Computed values

orthorhombic FeGeIrMn in Pmn2<sub>1</sub> | HSE06 | theoretical VBM–CBM gap: 0.00 eV
orthorhombic O<sub>21</sub>Pb<sub>4</sub>Se<sub>6</sub>V<sub>2</sub> in Fdd2, on the HSE06 structure | DD-r²SCANH with r²SCAN's spin-orbit coupling | theoretical VBM–CBM gap: 4.73 eV
In in I4/mmm | BEEF-vdW | theoretical VBM–CBM gap: 0.00 eV; vs experimental value: band gap = 0 eV (a metal, no gap)
monoclinic CuIn<sub>4</sub>O<sub>7</sub> in C2/m, at 8 GPa | PBEsol+DMFT | theoretical VBM–CBM gap: 0.76 eV
Al<sub>0.756</sub>In<sub>0.244</sub>As in F-43m, random alloy | HSE06 | theoretical VBM–CBM gap: 2.07 eV
Al7GaP2As6 in Pmm2 | SCAN0 | theoretical VBM–CBM gap: 2.79 eV
monoclinic AlBr<sub>5</sub>Ge in Cc | HSE06 | theoretical VBM–CBM gap: 3.62 eV
tetragonal GaMoO<sub>4</sub> in I4<sub>1</sub>md | r²SCAN+U | theoretical VBM–CBM gap: 2.22 eV
monoclinic Al<sub>2</sub>F<sub>8</sub>Hf in C2/m | GLLB-SC | theoretical VBM–CBM gap: 4.90 eV
hexagonal Ho3CuSiS7 in P63, #173 | HSE06 (remark: 4f levels left out) | theoretical VBM–CBM gap: 2.77 eV
monoclinic As<sub>2</sub>CaCoMn in Cm | HSE06 | theoretical VBM–CBM gap: 0.00 eV
tetragonal CdK<sub>2</sub>S<sub>4</sub>Sn in I-42m | r2SCAN | theoretical VBM–CBM gap: 2.73 eV; vs experimental value: CdK2S4Sn (monoclinic): band gap = 2.2 eV
cubic Ba<sub>2</sub>BiNbO<sub>6</sub> in Fm-3m | HSE06 | theoretical VBM–CBM gap: 3.24 eV; vs experimental value: Ba2BiNbO6 (double perovskite, R-3): band gap = 2.8 eV (film, 300 K, UV-vis-NIR absorption)
orthorhombic Cl<sub>4</sub>La<sub>3</sub>O<sub>4</sub>Sb in Pmm2 | HSE06 | theoretical VBM–CBM gap: 4.70 eV
monoclinic Cu<sub>2</sub>NpRa<sub>2</sub>Se<sub>5</sub> in C2/m | HSE06 | theoretical VBM–CBM gap: 1.15 eV
orthorhombic HfNbPdTi in Cmm2 | PBEsol | theoretical VBM–CBM gap: 0.00 eV